{"compound": "tellurium trioxide (TeO3)", "space_group": "P6_322", "method": "r²SCAN", "volume [A^3/atom]": 11, "measured": "TeO3 (R-3c): volume = 11.27 Å³/atom (diffraction)"}
{"compound": "MgHg2S3", "space_group": "P3m1", "method": "r²SCAN", "volume [A^3/atom]": 25}
{"compound": "Ta4RhAl", "space_group": "I422", "method": "SOGGA11", "volume [A^3/atom]": 17}
{"compound": "Y6BiAs2P3", "space_group": "C2/m", "method": "r²SCAN", "volume [A^3/atom]": 25}
{"compound": "ordered Ag3OCl0.5Br0.5", "space_group": "Cmmm", "method": "PBEsol", "volume [A^3/atom]": 17}
{"compound": "Mg2InRuO6", "space_group": "R3", "method": "r²SCAN", "volume [A^3/atom]": 11}
{"compound": "TiWCo5Pt", "space_group": "Pmm2", "method": "mBEEF", "volume [A^3/atom]": 12}
{"compound": "Ag7Sn", "space_group": "Fm-3m", "system": "biaxial ε∥ = +1.5%, (111) plane", "method": "SevenNet-0 (machine-learned potential)", "volume [A^3/atom]": 19}